DFT results

When pyrite PtP2 is calculated with r2SCAN, of the electrons alone, at long wavelengths, the refractive index is 4.150 and the birefringence is 0.000. We ran r2SCAN, of the electrons alone, at long wavelengths on LiAlSiS4 in I-4 and found that its refractive index is 2.057 and its birefringence is 0.026. When AlAsO4 in I-4 is calculated with r2SCAN, of the electrons alone, at long wavelengths, the refractive index is 1.514 and the birefringence is 0.008. Experiment gives AlAsO4 (trigonal, P3121) a refractive index of 1.596 (at 589.6 nm). We ran PBEsol, of the electrons alone on K2SiF6 in P-3m1, No. 164 and found that its refractive index is 1.420 and its birefringence is 0.013. Experimentally, K2SiF6 (Fm-3m) has a refractive index of 1.339 (single crystal, at 589 nm, 298 K). We ran r2SCAN, of the electrons alone, at long wavelengths on KSi2BO6 in I41/a, No. 88 and found that its refractive index is 1.559 and its birefringence is 0.003. When KSi2BO6 (P212121) is measured, the refractive index is 1.564 (at 589 nm, greatest principal value, immersion). When LaOBr in P4/nmm, No. 129 is calculated with r2SCAN, of the electrons alone, at long wavelengths, the refractive index is 2.074 and the birefringence is 0.075. In the lab, LaOBr (tetragonal, P4/nmm) shows a refractive index of 2 (Tb- or Tm-doped phosphor). When UO2(SO4) in I-43d, No. 220 is calculated with r2SCAN, of the electrons alone, at long wavelengths, the refractive index is 1.713 and the birefringence is 0.000. We ran r2SCAN, of the electrons alone, at long wavelengths on LaP3O9 in C2/c, No. 15 and found that its refractive index is 1.629 and its birefringence is 0.054. In experiments on LaP3O9 (amorphous), the refractive index is 1.6 (at 546.06 nm, melt-quenched glass).